Simulation summary

[r2SCAN] InHgF₆ (#2): ΔE_hull = 77 meV/atom, cohesive energy per atom = 2.98 eV/atom, mass per unit volume = 5.99 g cm⁻³, spin-orbit-corrected formation energy per atom = -1.966 eV/atom
[r2SCAN] PtCu₂Li₃O₆ (#12): absolute local spin moment on Cu including SOC = 0.83 μB, absolute local spin moment on O including SOC = 0.20 μB, spin contribution to the total magnetic moment with SOC = 2.99 μB per formula unit
[r2SCAN+rVV10] P6/mmm TaB2(10-11) on Ia-3 Lu2O3(110) (remark: this method failed a lab check: work of separation): work of separation = 1.33 J m⁻²
[SCAN+rVV10] strontium zirconium oxide (#12): heat of formation = -3.6 eV/atom [lab value: SrZrO3 (Pnma): formation enthalpy = -1767.3 kJ/mol (298 K)]
[r2SCAN] strontium tin oxide (#74), shear strain of +4.5% between the [001] and [100] directions: calculated energy gap = 2.6 eV [lab value: unstrained SrSnO3 (orthorhombic, Pnma): optical gap = 3.88 eV (powder, UV-Vis reflectance)]
[MS0] Sn₂SrCs₂Se₄ (#12), neutral Sn on the Se site (7-fold site), 27 atoms per supercell: total magnetization of the cell = 2.001 μB, highest spin magnetic moment among all atomic sites = 0.681 μB
[PBEsol] AlCuRu₂ (#47): lowest optical phonon frequency at Γ (imaginary shown as negative) = 158.5 1/cm
[r2SCAN] Al₅ZnNi₆ (#65): reflectance (λ = 450 nm) = 40 %, reflectance (λ = 550 nm) = 36 %, reflectance (λ = 633 nm) = 42 %, reflectance (λ = 650 nm) = 45 %
[r2SCAN] Al₂PtIrCo₂Ti₂ (#115): net spin moment = 0.0 μB per atom
[r2SCAN+rVV10] GaSc₆Te₅ (#12): average QTAIM atomic volume of Sc = 12.5 Å^3, average QTAIM atomic volume of Ga = 32.1 Å^3, average QTAIM atomic volume of Te = 37.7 Å^3
[r2SCAN+rVV10] monoclinic copper germanium sulphide: highest AO figure of merit for longitudinal acoustic waves = 525.15 10⁻¹⁵ s³/kg, highest value of the Brillouin figure n⁷p²/(ρv) = 8515.8 10⁻⁹ m² s/kg, pressure coefficient of the mean refractive index = -34.27 10⁻³ per GPa, stress-optical constant C_max = 77.4 per TPa
[r2SCAN] Co₃Mn₄Cr (#123): chromium electric field gradient (Vzz) = -1.11 ×10²¹ V/m², asymmetry parameter η of the Cr EFG tensor = 0.00, magnitude of CQ(Cr) = 4.02 MHz, position of the highest-frequency peak in the chromium NQR spectrum = 2.01 MHz
[HSE06] Zn₂HgLiF₈ (#65): calculated energy gap = 1.4 eV
[r2SCAN+rVV10] Co(C₁₀H₈N₂)(C₂O₄) (#5): phonon cut-off frequency ν_max = 3179 1/cm, highest Γ-point LO phonon wavenumber = 3179 1/cm, arithmetic mean of the phonon frequencies = 1023 1/cm, first-moment Debye temperature = 1963 K, largest phonon band gap = 1481 1/cm, zero-point vibrational energy (ZPVE) = 190.3 meV/atom
[r2SCAN] Sc₆SiTe₂ (#62): volume scaling exponent of the magnetic moment = 3.28, bulk modulus (K) = 74.5 GPa
[r2SCAN] cadmium(II) oxide (#194), evaluated at temperature T = 300 K: median MFP of heat-carrying phonons = 62 nm, median vg of heat-carrying phonons = 2.1 km s⁻¹, median lifetime of the phonons responsible for heat conduction = 26 ps
[LDA] Hg₃SSe₂ (#9): heat of formation = -0.2 eV/atom
[PET-MAD-S 1.6 (machine-learned potential)] zircon-type LuVO4 (I41/amd): volume per atom = 13 A^3/atom [lab value: volume = 12.80 Å³/atom (298 K, diffraction)]
[PBEsol] Rh₃W (#194): volume per atom = 14 A^3/atom [lab value: volume = 14.00 Å³/atom (diffraction)]
[r2SCAN] SrAg2O3 (Pmmn): silver electric field gradient (Vzz) = -9.52 ×10²¹ V/m², asymmetry parameter η of the Ag EFG tensor = 0.62, strontium electric field gradient (Vzz) = 3.89 ×10²¹ V/m², asymmetry parameter η of the Sr EFG tensor = 0.76, magnitude of CQ(Sr) = 28.7 MHz, position of the highest-frequency peak in the strontium NQR spectrum = 4.55 MHz
[r2SCAN+rVV10] Ba7B4Se13 (C2/c): stiffness coefficient c44 = 15.5 GPa, stiffness coefficient c55 = 20.8 GPa, stiffness coefficient c66 = 14.6 GPa, stiffness coefficient c15 = -1.1 GPa, stiffness coefficient c25 = -1.1 GPa, stiffness coefficient c35 = -0.1 GPa
[PBE] rock-salt yttrium monosulphide (#225): P-wave velocity = 5.66 km s⁻¹, shear-wave speed = 3.02 km s⁻¹, Debye temperature = 342 K [lab value: longitudinal speed of sound = 5.794 km/s (single crystal, isotropic average of ultrasonic single-crystal elastic constants), transverse speed of sound = 3181 m/s (NaCl type, polycrystal), Debye temperature = 358 K (single crystal, calorimetric, low-temperature specific heat)]
[r2SCAN] ordered Ag₂In₀.₅Ga₂.₅ (#8), using the Pd₄InGa₅ cell parameters: average DOS within approximately ±0.2 eV of the Fermi level = 0.296 states/eV per atom
[r2SCAN] Mg2HfPd8 (C2/m): magnesium electric field gradient (Vzz) = -0.40 ×10²¹ V/m², asymmetry parameter η of the Mg EFG tensor = 0.58, magnitude of CQ(Mg) = 1.93 MHz, position of the highest-frequency peak in the magnesium NQR spectrum = 0.547 MHz, hafnium electric field gradient (Vzz) = 2.72 ×10²¹ V/m², asymmetry parameter η of the Hf EFG tensor = 0.80
[r2SCAN] Mo₄VNb (#123): niobium electric field gradient (Vzz) = 1.29 ×10²¹ V/m², asymmetry parameter η of the Nb EFG tensor = 0.00, magnitude of CQ(Nb) = 10.0 MHz, position of the highest-frequency peak in the niobium NQR spectrum = 1.67 MHz, vanadium electric field gradient (Vzz) = -0.61 ×10²¹ V/m², asymmetry parameter η of the V EFG tensor = 0.00
[r2SCAN] Ga₂AuLa₃ (#123): lanthanum 5d density of states at the Fermi energy per eV per lanthanum atom = 1.15, lanthanum 4f density of states at the Fermi energy per eV per lanthanum atom = 0.12, gold 5d density of states at the Fermi energy per eV per gold atom = 0.20, gallium 4s density of states at the Fermi energy per eV per gallium atom = 0.043, gallium 4p density of states at the Fermi energy per eV per gallium atom = 0.63
[r2SCAN] Al₈Mn₄Lu(111) slab (#139): specific surface energy = 1.6 J m⁻²
[r2SCAN] HfSc₆S₈ (#225): unscreened free-carrier plasma energy ħω_p = 4.57 eV, energy of the lowest plasmon mode = 2.44 eV, width of the transparent region above the plasmon frequency = 0.59 eV, localised surface plasmon Q factor (−ε1/ε2) for 633 nm light = 1.6, αs (opaque sample) = 39 %, T_vis of a 10 nm film = 83 %
[r2SCAN] ordered PtIn₀.₅Ga₀.₅ (#11): ε″ (interband, 0.5 eV) = 33, ε″ (interband, 0.75 eV) = 17, ε″ (interband, 1 eV) = 18, ε″ (interband, 1.25 eV) = 18, ε″ (interband, 1.5 eV) = 17, ε″ (interband, 2 eV) = 14
[r2SCAN] CuCaSrGeSi₂ (#69): strontium 4d density of states at the Fermi energy per eV per strontium atom = 0.13, calcium 3d density of states at the Fermi energy per eV per calcium atom = 0.15, copper 3d density of states at the Fermi energy per eV per copper atom = 0.035, germanium 4s density of states at the Fermi energy per eV per germanium atom = 0.002, germanium 4p density of states at the Fermi energy per eV per germanium atom = 0.11, silicon 3p density of states at the Fermi energy per eV per silicon atom = 0.14
[HSE06 with spin–orbit coupling] CaAu2GeSe4 (I222): intrinsic electron or hole concentration at 900 K = 3.4e+15 cm⁻³
[r2SCAN] Os₂BaO₆ (#123): bulk modulus = 213 GPa